Simulation summary

At the HSE06 hybrid DFT level, monoclinic Ba$_2$SrMoO$_6$ in C2/m, monoclinic shows a calculated E$_g$ (direct) of 3.66 eV and a bandgap calculated with spin–orbit coupling (SOC) of 3.52 eV.

At the HSE06 hybrid DFT level, orthorhombic SrSbO$_2$Te in Cmcm, orthorhombic shows a calculated E$_g$ (direct) of 0.55 eV.

According to HSE06 hybrid DFT, orthorhombic CsCuScF$_6$ in Imma, orthorhombic has a calculated E$_g$ (direct) of 4.68 eV.

According to HSE06 hybrid DFT, orthorhombic NaInOS in Pmc2$_1$, orthorhombic has a calculated E$_g$ (direct) of 3.17 eV and a bandgap calculated with spin–orbit coupling (SOC) of 3.17 eV.

According to HSE06 hybrid DFT, orthorhombic CaZn$_2$O$_3$ in Imm2, orthorhombic has a calculated E$_g$ (direct) of 3.37 eV.

According to HSE06 hybrid DFT, orthorhombic CsK$_2$Sn$_2$Br$_7$ in Imm2, orthorhombic has a calculated E$_g$ (direct) of 2.29 eV, a bandgap calculated with spin–orbit coupling (SOC) of 2.17 eV and a calculated smallest direct gap including spin–orbit coupling (SOC) of 2.17 eV.

At the HSE06+D3 level, zinc-blende CdTe in F-43m shows a calculated E$_g$ (direct) of 1.69 eV, a bandgap calculated with spin–orbit coupling (SOC) of 1.39 eV, a density ρ of 5.96 g cm⁻³ and an E$_{compound}$ − E$_{competing}$ phases of -250 meV atom⁻¹. In experiments on it, the band gap is 1.5 eV (bulk), the band gap is 1.5 eV (single crystal, 300 K, photoacoustic absorption edge) and the density is 5.86 g/cm³ (cubic).

According to HSE06 hybrid DFT, monoclinic C$_{10}$H$_9$BrO$_3$ in P2$_1$, monoclinic has a calculated E$_g$ (direct) of 4.54 eV and a bandgap calculated with spin–orbit coupling (SOC) of 4.42 eV.

At the HSE06 hybrid DFT level, NaTl2AgI4 in P2/m shows a calculated E$_g$ (direct) of 2.85 eV, a bandgap calculated with spin–orbit coupling (SOC) of 2.50 eV and a calculated smallest direct gap including spin–orbit coupling (SOC) of 2.58 eV.

At the HSE06 hybrid DFT level, triclinic BeB$_9$O$_{13}$(OH)$_3$ in P1, triclinic shows a calculated E$_g$ (direct) of 9.08 eV.

According to HSE06 hybrid DFT, tetragonal CoFeAlO$_4$ in P4$_1$, tetragonal has a calculated E$_g$ (direct) of 2.55 eV.

According to HSE06 hybrid DFT, In3AsSe3 in Cm has a calculated E$_g$ (direct) of 0.93 eV.

At the r2SCAN meta-GGA level, orthorhombic Ti$_2$Sn$_3$O$_{10}$ in Cmm2, orthorhombic shows a calculated E$_g$ (direct) of 2.34 eV.

At the HSE06 hybrid DFT level, hexagonal Rb₃MnH₈ in No. 186 shows a calculated E$_g$ (direct) of 3.52 eV.

At the HSE06 hybrid DFT level, cubic CeNiSb in F$\bar{4}$3m, cubic shows a calculated E$_g$ (direct) of 1.42 eV.

At the HSE06 hybrid DFT level, trigonal MnAl$_2$Sb$_2$Te in P3m1, trigonal shows a calculated E$_g$ (direct) of 1.97 eV.

According to HSE06 hybrid DFT, rhombohedral CuAsO$_3$ in R$\bar{3}$, rhombohedral has a calculated E$_g$ (direct) of 0.89 eV, a bandgap calculated with spin–orbit coupling (SOC) of 0.80 eV and a calculated smallest direct gap including spin–orbit coupling (SOC) of 0.83 eV.

According to HSE06 hybrid DFT, orthorhombic Na$_5$YO$_4$ in Immm, orthorhombic has a calculated E$_g$ (direct) of 3.54 eV.

At the r2SCAN+rVV10 level, Na3LaEr2Te6 in C2/m (remark: 4f levels left out) shows a calculated E$_g$ (direct) of 2.10 eV, a bandgap calculated with spin–orbit coupling (SOC) of 1.32 eV and a calculated smallest direct gap including spin–orbit coupling (SOC) of 1.97 eV.

At the HSE06 hybrid DFT level, trigonal Y$_2$TeO$_6$ in P321, trigonal shows a calculated E$_g$ (direct) of 5.32 eV, a bandgap calculated with spin–orbit coupling (SOC) of 5.20 eV and a calculated smallest direct gap including spin–orbit coupling (SOC) of 5.32 eV.

According to HSE06 hybrid DFT, tetragonal Tl$_2$BeSiTe$_4$ in I$\bar{4}$2m, tetragonal has a calculated E$_g$ (direct) of 0.81 eV, a bandgap calculated with spin–orbit coupling (SOC) of 0.53 eV and a calculated smallest direct gap including spin–orbit coupling (SOC) of 0.62 eV.

According to HSE06 hybrid DFT, cubic double perovskite strontium gallium tantalate has a calculated E$_g$ (direct) of 5.59 eV, a bandgap calculated with spin–orbit coupling (SOC) of 5.49 eV and a calculated smallest direct gap including spin–orbit coupling (SOC) of 5.49 eV.

According to HSE06 hybrid DFT, monoclinic NpHCl$_5$ in C2/c, monoclinic has a calculated E$_g$ (direct) of 3.10 eV.

According to r2SCAN meta-GGA, tetragonal BaMn$_2$P$_2$ in I4/mmm, tetragonal has a calculated E$_g$ (direct) of 0.61 eV.